Compound  Symmetry  Case  experiment  Method  Remark  Result
Bi  I4/mmm  -  -  rVV10  doubtful  mean density of states in a window of roughly ±0.2 eV centred on E_F 0.698 states/eV per atom; avg. Fermi velocity v_F 12.76 10⁵ m/s
Pb3BiV3O12  Cc, No. 9  with r2SCAN cell and atomic positions  -  B3LYP  -  calculated E_g^dir 4.21 eV
orthorhombic AgCNS  Pnnm  +1% uniaxial strain along [001]  -  r2SCAN  -  m_e* 0.79 mₑ
AlB2-type titanium diboride  P6/mmm, No. 191  ε_biax = +1.2% in the (10-10) plane  -  HSEsol  -  lowest optical-branch frequency at the BZ center (negative for an imaginary mode) 524.7 1/cm
ordered CaMg0.5Hg1.5O3  C2/m, No. 12  -  -  r2SCAN  -  longitudinal wave velocity of the polycrystalline aggregate 4.006 km/s; polycrystalline transverse sound velocity 1.715 km/s; elastic-constant Debye temperature T_D 229.8 K
anatase TiO2  I41/amd  +1% uniaxial strain along [110]  unstrained TiO2 (I41/amd): volume 11.17 Å³/atom (diffraction)  r2SCAN  -  cell volume per atom 11.5 Å³ per atom
Ba4ZrSe6  R-3c, No. 167  -  -  r2SCAN+rVV10  -  B_0 43 GPa
Sc2CuAu  P4/mmm, No. 123  -  -  r2SCAN  -  density of states at the Fermi level with spin-orbit coupling 0.65 per eV per atom
Y3Fe4Si6  Cmmm  u: 6.1, double counting: fixed, bands: r2scan, kelvin: 600  -  r2SCAN+DMFT at 600 K with U = 6.1 eV and a fixed double counting  -  relative DMFT spectral weight of the magnetic ions at the poorer gap edge (taken as 0 for no gap or a gap set by a wide band) 0.00 %
gallium monoarsenide  P6_3/mmc, No. 194  lattice fixed to that of AlAs  -  optB88-vdW  -  mean density of states in a window of roughly ±0.2 eV centred on E_F 0.398 states/eV per atom; avg. Fermi velocity v_F 8.396 10⁵ m/s
Rb3Ba2NpS6  C2/m  -  -  r2SCAN+rVV10  -  cell volume per atom 31.5 Å³ per atom
TlU(PO4)2  P-3m1, No. 164  -  -  r2SCAN+U  -  energy above the convex hull 15 meV/atom; calculated density 4.99 g/cc
Sc2Pt3Ge2  Pbam  -  -  r2SCAN  -  bare intraband plasma frequency ħω_p 2.24 eV; minimum unscreened plasma energy over polarizations 1.55 eV; ħω of the lowest plasmon 17.17 eV; solar-weighted absorptance of an optically thick sample 50 %; daylight transmittance of a 10 nm film 21 %; energy width ΔE of the hyperbolic window 0.00 eV
BiZrO4  P-1  electrons  -  HSE06 with spin–orbit coupling  -  thermopower at 600 K for a doping level of 1e+18 cm⁻³ -595 μV K⁻¹; thermopower at 600 K for a doping level of 1e+19 cm⁻³ -397 μV K⁻¹; thermopower at 600 K for a doping level of 1e+20 cm⁻³ -207 μV K⁻¹; thermopower at 600 K for a doping level of 1e+21 cm⁻³ -58 μV K⁻¹
SrRu2Ge2B  P4/mmm, No. 123  -  -  r2SCAN  -  partial DOS of Sr 4d states at E_F per eV and Sr atom 0.36; partial DOS of Ru 4d states at E_F per eV and Ru atom 0.43; partial DOS of Ge 4s states at E_F per eV and Ge atom 0.027; partial DOS of Ge 4p states at E_F per eV and Ge atom 0.31; partial DOS of B 2p states at E_F per eV and B atom 0.091
BiInTe  Pnma, No. 62  -  -  HSE06 with spin-orbit coupling  -  energy gap E_g from HSE06 with spin-orbit interaction 0.34 eV; E_inv (HSE06, negative for inverted bands) 0.39 eV